First-principles data

Ti7Sn3O20 in Cmmm, orthorhombic; r2SCAN (remark: has imaginary modes; without LO-TO splitting); highest zone-center phonon: 794 cm-1
W2GaC in P6_3/mmc, hexagonal; r2SCAN (remark: without LO-TO splitting); highest zone-center phonon: 620 cm-1
rock-salt YN in Fm-3m, +1.5% uniaxial strain along [001]; r2SCAN (remark: without LO-TO splitting); highest zone-center phonon: 217 cm-1
NaLuSb2O6 in R3, rhombohedral; r2SCAN (remark: without LO-TO splitting); highest zone-center phonon: 689 cm-1
Cs2NaAlCl6 in Fm-3m, cubic; r2SCAN (remark: without LO-TO splitting); highest zone-center phonon: 326 cm-1
CoNiAg in P3m1, trigonal; SevenNet-0 (machine-learned potential) (remark: without LO-TO splitting); highest zone-center phonon: 271 cm-1
CsAlSe3 in Cc; AM05 (remark: without LO-TO splitting); highest zone-center phonon: 400 cm-1
LaNiB3O7 in Cmme; r²SCAN+U (remark: without LO-TO splitting); highest zone-center phonon: 1169 cm-1
HfSn2PtS8 in C2/m, monoclinic; SevenNet-0 (machine-learned potential) (remark: without LO-TO splitting); highest zone-center phonon: 320 cm-1
MgF2 in I4_1/amd, tetragonal; r2SCAN (remark: without LO-TO splitting); highest zone-center phonon: 531 cm-1 [experiment: MgF2 (P42/mnm): highest zone-centre phonon = 515 cm⁻¹ (polarized Raman scattering at room temperature)]
AuRhO2 in P63/mmc; SevenNet-0 (machine-learned potential) (remark: without LO-TO splitting); highest zone-center phonon: 467 cm-1
SrAlF6 in Fm-3m, cubic; HSEsol (remark: without LO-TO splitting); highest zone-center phonon: 601 cm-1